First-principles data

P₄SeS₅ (C222₁) / DFT-r2SCAN / crystallographic density Dx: 2.02 g/cc / formation energy with respect to competing phases: 60 meV/atom / cohesive energy per atom: 3.23 eV/atom
EuGa4 (I4/mmm) / DFT-PBE / net spin moment: 1.38 μB per atom; vs expt.: saturation moment per atom = 1.38 μB (single crystal, in a saturating field, saturation magnetization)
Ir2TeI4 (P-1) / r2SCAN+D4 / crystallographic density Dx: 7.73 g/cc / formation energy with respect to competing phases: 26 meV/atom
K2PtC6Sb2 (P-3m1) / DFT-PBEsol / line resistivity at 8 nm linewidth and 300 K (square cross-section): 29.1 micro-ohm cm
CsNaSe₃ (Cmc2₁), spin-restricted / r2SCAN+rVV10 / crystallographic density Dx: 4.20 g/cc / cohesive energy per atom: 2.89 eV/atom
InAl₆Sb₅As₂ (Imm2) / DFT-PBEsol / volume per atom: 28.1 A^3/atom
NaAgF₃ (C2/c) / DFT-r2SCAN / crystallographic density Dx: 4.46 g/cc / formation energy with respect to competing phases: 19 meV/atom / cohesive energy per atom: 3.29 eV/atom
C16 copper dialuminide / DFT-PBE / crystallographic density Dx: 4.36 g/cc / formation energy with respect to competing phases: 23 meV/atom / cohesive energy per atom: 3.63 eV/atom / N(EF): 0.35 per eV per atom; vs expt.: density = 4.42 g/cm³ (khatyrkite, calculated from X-ray cell, natural crystal with minor Zn)
PtBeZn (Cmcm), element: Be / a learned potential, harmonic, on a structure that the potential relaxed and DFT didn't / lowest Γ-point optical phonon frequency from a machine-learned potential (negative if imaginary): 69 cm⁻¹ / highest zone-centre mode wavenumber from an ML force field neglecting LO/TO splitting: 633 cm⁻¹ / MLIP-predicted frequency of the softest cell-doubling mode (negative for an unstable mode): -27 cm⁻¹ / largest imaginary phonon frequency from a machine-learning potential (given as negative, 0 if none): -27 cm⁻¹ / maximum phonon frequency (machine-learning potential): 649 cm⁻¹
CsAlBr₄ (cesium tetrabromoaluminate) (Pnma) / DFT-HSE06 / calculated E_gap: 5.63 eV
MgHg₂S₃ (I-4m2) / PET-OMAD-S (machine-learned potential) / single-crystal elastic constant C44: 23.75 GPa / ν_VRH: 0.376 / longitudinal wave speed cL in a polycrystal: 3.621 km s⁻¹ / isotropic aggregate VS: 1.616 km s⁻¹ / θD from the mean sound velocity: 187.4 K
RaPt₂ (Fd-3m) / DFT-r2SCAN / net spin moment: 0.00 μB per atom
Be₂Os(CN)₆ (P-3m1) / r2SCAN+rVV10 / crystallographic density Dx: 2.36 g/cc / formation energy with respect to competing phases: 227 meV/atom / cohesive energy per atom: 6.22 eV/atom
cristobalite-type boron phosphate, external pressure of 8 GPa / DFT-PBEsol / unit cell dimension a: 4.122 Å / cell parameter along the c axis: 6.651 Å / crystallographic density Dx: 3.108 g/cc / mean nearest-neighbour (NN) spacing: 1.470 Å / minimum first-shell distance around O: 1.457 Å / longest O–neighbour distance in the first coordination sphere: 1.535 Å; vs expt.: BPO4 (high-cristobalite type, I-4) at ambient pressure: a = 4.332, c = 6.64 Å (X-ray diffraction), density = 2.802 g/cm³ (X-ray density)
BaGeH₃ (C2/m) / an optimally tuned hybrid (PBE-based, with a spin-orbit correction) / calculated Eg^dir − Eg (optimally tuned hybrid): 0.22 eV
PbBiSe2Br (C2/m) / r2SCAN+rVV10 / volume per atom: 31.3 A^3/atom